First-principles data

HSE06+D3 predicts that LiO2Br [P42/ncm] (+2.4% biaxial strain in the (001) plane) has a lattice constant a of 4.954 Å, a density of 3.399 g/cm³, a mean distance to the nearest neighbour of 1.795 Å, a shortest distance from Li to its first shell of neighbours of 1.990 Å and a longest distance from Li to its first shell of neighbours of 1.990 Å.
GGA-PBEsol gives Ge4S2SeTe [Cm] (at 2 GPa) a lattice constant a of 6.867 Å, a lattice constant b of 3.881 Å, a lattice constant c of 12.80 Å, a density of 5.565 g/cm³, a mean distance to the nearest neighbour of 2.580 Å and a shortest distance from S to its first shell of neighbours of 2.502 Å.
When La3Se4 (I-43d) is measured, a = 9.06 Å (diffraction). HSE06+D3 predicts that Th3P4-type La3Se4 has a lattice constant a of 8.894 Å.
r²SCAN predicts that Au at the Pd position (AuPd) (site 1 of 2) in D024 TiPd3 (1 out of 36) has a lattice constant a of 5.511 Å, a lattice constant c of 9.017 Å, a mean distance from the doped site to its 12 nearest neighbours of 2.784 Å and a change in volume per atom of 0.404 %.